First-principles data

Q: What does r2SCAN give for intermetallic ZrPtGa2 [Cmcm]?
A: The unscreened intraband plasma energy is 4.05 eV, the smallest principal value of unscreened ħω_p is 3.55 eV, the energy of the lowest plasmon mode is 16.71 eV, the percentage of solar radiation absorbed by an opaque slab is 46 %, the luminous transmittance T_lum for a 10 nm thin film is 22 % and the width of the hyperbolic frequency range is 0.00 eV.

Q: What does DD-r²SCANH give for cadmium mercury zinc selenide (CdHgZn6Se8) [P3m1] (on the lattice of CdHgZn6S8)?
A: The calculated energy gap is 1.87 eV.

Q: What does r²SCAN and HSE06 give for Sr2LaCu2GaO7 [Ima2]?
A: The largest thickness-shear coupling k² is 2.0 %, the max. e31,f (clamped film) is 0.58 C/m2 and the maximum harvesting FOM (e_31,f)²/(ε_0ε_r) is 2.3 GPa.

Q: What does r²SCAN+U give for the (100) surface of FeHfSbO6 [P42nm] (ending in 3 O over FeHfSb, from the bulk band edges)?
A: The E_vac − E_CBM is 5.82 eV.

Task: estimate the r2SCAN result for ZrGe2O6 [P-31m] (at 300 K).
Answer: lattice thermal conductivity (k_L) 17 W/mK, phonon thermal conductivity of the isotopically pure crystal 18 W/mK, polycrystalline lattice thermal conductivity (100 nm grain size) 10 W/mK, phonon thermal diffusivity 6.1 mm²/s, C_V/V 2.83 MJ/(m³ K) and mode-heat-capacity-weighted average anharmonic linewidth as a percentage of frequency 1.2

In the lab, Cu on ZnS shows a Schottky barrier for electrons of 1.75 eV (300 K, n-type; average where reported values spread).
Q: What does r²SCAN+rVV10 with HSE06 band edges give for Cu(100) on hexagonal ZnS(10-10), fit 3 (remark: this method failed a lab check: a barrier's change between two metals on one substrate)?
A: The E_c − E_F at the interface is 1.60 eV and the E_F − E_v at the interface is 1.84 eV.

Task: estimate the r2SCAN result for Y2ScCrS6 [P21/c].
Answer: magnetization M 0.00 μB per atom

Task: estimate the HSE06 result for MgZn3O4 [Cm].
Answer: ΔH_f -1.84 eV/atom

Task: estimate the r2SCAN result for antimony-121 Mössbauer spectra of titanium niobium antimonide (Ti3NbSb) [P-1].
Answer: Sb Mössbauer isomer shift with respect to InSb 2.49 mm/s, Sb quadrupole coupling constant -1.37 mm/s, electric field gradient V_zz at Sb 3.12 ×10²¹ V/m² and η of the EFG at Sb 0.28

Q: What does r2SCAN give for intermetallic Sc2MnZn3 [P63/mmc] (remark: metallic, and in good metals electrons carry most of the heat)?
A: The B/G ratio is 1.58, the speed of sound (longitudinal) is 5.33 km/s, the v_t is 3.12 km/s, the Debye sound velocity v_D is 3.46 km/s, the Θ_D is 402 K and the minimum phonon thermal conductivity is 0.98 W/mK.

Task: estimate the PBEsol result for Ca2Pd3As [R-3m].
Answer: lowest optical phonon frequency at Γ (imaginary shown as negative) 81.73 cm⁻¹

Q: What does r²SCAN with HSE06 band edges give for the N_i defect in BaSiN2 [Cmce]?
A: The (0/-) level relative to the valence band maximum is 1.82 eV and the (0/-) level's depth below the conduction band minimum is 2.30 eV.

Task: estimate the r2SCAN result for MoCoP [P-62m].
Answer: d(log moment)/d(log volume) 10.3 and bulk modulus under hydrostatic loading 267 GPa

Q: What does r²SCAN with HSE06 band edges give for the W3Sr–a-Al2O3 interface (remark: a learned potential made the glass; doubtful)?
A: The E_F − E_v at the interface is 4.957 eV.

In the lab, AgSbO3 (Fd-3m) shows an optical gap of 2.3 eV (at room temperature, by spectroscopic ellipsometry, on a polished pressed pellet).
Q: What does r²SCAN0 give for cubic pyrochlore silver antimonate (on the r2SCAN structure)?
A: The calculated E_g (direct) is 3.23 eV.

Q: What does r2SCAN give for intermetallic Y3Sc2In3 [Immm]?
A: The imaginary part of the interband dielectric function at 3 eV is 13 and the imaginary part of the interband dielectric function at 5 eV is 5.7.

Q: What does r²SCAN with HSE06 band edges give for the Nd_Sr defect in double perovskite strontium magnesium tungstate [I4/m] (remark: further charges may be stable)?
A: The zero-phonon line for hole capture in charge state 0 is 3.70 eV, the relaxation energy E_rel (hole capture, initial charge 0) is 0.93 eV, the average phonon energy for hole capture in charge state 0 is 78 meV, the lower limit on the Huang–Rhys factor for hole capture by a center of charge 0 is 11.8, the classical nonradiative hole-trapping barrier (defect charge 0 before capture) is 2.08 eV and the emission peak energy for radiative hole capture in charge state 0 is 2.77 eV.

Task: estimate the r2SCAN result for Cu3Au2Zn2 [C2/m] (remark: metallic, and in good metals electrons carry most of the heat).
Answer: B/G ratio 4.25, speed of sound (longitudinal) 3.86 km/s, v_t 1.63 km/s, Debye sound velocity v_D 1.85 km/s, Θ_D 228 K and minimum phonon thermal conductivity 0.68 W/mK

Q: What does r2SCAN give for antiperovskite Ti3InN?
A: The pressure dependence ∂ν_i/∂P of the highest-frequency vibration is 7.1 cm-1/GPa, the −∂ln ν/∂ln V for the topmost phonon mode is 1.87, the minimum Grüneisen coefficient of vibrational modes with wavenumbers of at least 50 cm-1 is 0.36 and the B is 153 GPa.

Task: estimate the r2SCAN result for iridium copper indium boride (Ir2CuInB) [P4/mmm].
Answer: distance between the nearest copper and boron atoms 2.03 Å, distance between the nearest iridium and boron atoms 2.06 Å and distance between the nearest iridium and indium atoms 2.89 Å

Q: What does r2SCAN give for the (10-1) surface plane of KCrP2S7 [C2] (S-terminated, with S, P, S, KCrS3, S and P beneath)?
A: The outward relaxation of surface S atoms relative to the slab center is 0.64 Å.

Q: What does r2SCAN give for Fe6NiPt [Cmmm]?
A: The Fe 3d projected DOS at the Fermi level (states/eV per Fe atom) is 0.39, the Ni 3d projected DOS at the Fermi level (states/eV per Ni atom) is 0.87 and the Pt 5d projected DOS at the Fermi level (states/eV per Pt atom) is 0.22.

Q: What does vdW-DF2 give for TlH2N [P21/m] (+1.5% biaxial strain in the (001) plane, other dimensions held) (remark: doubtful: a control may not isolate what it is meant to, or may not be quite as described)?
A: The m_h* (harmonic average over directions) is 0.858 m0.

Task: estimate the PBEsol result for InGaAl4N3P3 [Cm].
Answer: Voigt–Reuss–Hill shear modulus 58.25 GPa, Young's modulus (Voigt–Reuss–Hill average) 150.0 GPa, ω_max(Γ) of the simulation cell 693.0 cm⁻¹, energy of mixing ΔE_mix (reference states: Ga2Al4N3P3 and In2Al4N3P3, both in space group Cm) -2.198 meV per atom, Hill-averaged Poisson ratio 0.288 and empirically predicted hardness H_V 8.796 GPa